First-principles data

Compound & Symmetry & Case & Theory & Remark & Enthalpy of formation [eV atom⁻¹] & lab value \\
\hline
K2ScInO4 & P-3m1 & 1 + 1 superlattice & LDA & - & -2.51 & - \\
Na2CoS2 & #72 & - & optB88-vdW & doubtful: it includes the strain energy of another functional's geometry & -0.88 & - \\
argyrodite-type Ag7AsS6 & - & - & PBE & - & -0.07 & formation enthalpy = -0.1495 eV/atom (powder, 298 K, EMF with solid electrolyte) \\
CaTaGe & #129 & - & r2SCAN & - & -0.48 & - \\
Ru2CuAg & #47 & - & PET-OMAD-S (machine-learned potential) & - & 0.55 & - \\
ScZr4Zn & #65 & - & PBEsol & - & -0.07 & - \\
CeVSb3 & #57 & - & r2SCAN+rVV10 & - & -0.68 & - \\
gamma′-Ni3Al & Pm-3m & - & BEEF-vdW & - & -0.42 & formation enthalpy = -37.6 kcal/mol, or -0.408 eV/atom (Cu3Au type) \\
RbCuUTe3 & #63 & - & r2SCAN+rVV10 & - & -0.95 & - \\
AgHg2BSe4 & #82 & - & HSE06+D3 & - & -0.19 & - \\
Cu2Be4O5 & #5 & - & r2SCAN+U & - & -2.16 & - \\
SrGa2O4 & #14 & - & HSE06 & - & -2.33 & - \\
B2 CoAl & Pm-3m & - & BLYP & - & -0.59 & formation enthalpy = -0.572 eV/atom (CsCl type) \\
Te2SO7 & #31 & - & r2SCAN+rVV10 & - & -1.27 & - \\
HgBeS2 & #122 & - & r2SCAN & - & -0.69 & - \\
Y2C electride & #166 & - & r2SCAN+rVV10 & - & -0.43 & - \\
A-type Y2O3 & - & - & LDA & doubtful: it includes the strain energy of another functional's geometry & -3.91 & Y2O3 (C): formation enthalpy = -1905.3 kJ/mol, or -3.9494 eV/atom (298 K) \\
TiNb2Mn4Al & #123 & - & r2SCAN & - & -0.11 & - \\
Ag(C3H4N2)2(BF4) & #2 & - & r2SCAN+D4 & - & -0.66 & - \\
Mo3Rh5 & #38 & - & N12 & - & -0.22 & - \\
TaW4Sn & #139 & - & r2SCAN & - & 0.02 & - \\
V2Mo2O11 & #14 & - & r2SCAN & - & -2.24 & - \\
HfZr4Zn3 & P4/mmm & - & PBEsol & - & -0.21 & - \\
Rb2Co3F8 & #12 & - & r2SCAN+U & - & -2.55 & - \\
YMg8Ni4 & #139 & - & r2SCAN & - & -0.10 & - \\
Sr2Cu2Si & #15 & - & r2SCAN & - & -0.22 & - \\
CaAgScTe3 & #12 & - & r2SCAN+rVV10 & - & -1.20 & - \\
Sc3RuGa2Al2Zn & #38 & - & vdW-DF & - & -0.60 & - \\
zircon-type ZrSiO4 & - & - & r2SCAN & - & -3.42 & formation enthalpy = -2033.4 kJ/mol (zircon, 298 K) \\
ordered Cd0.5Hg0.5Se0.25Te0.75 & #8 & - & r2SCAN & - & -0.39 & - \\
Mo2Mn2FeCoGa2 & #115 & - & PET-OMat-S (machine-learned potential) & - & -0.07 & - \\
La2Ru5B4 & #69 & - & r2SCAN & - & -0.49 & - \\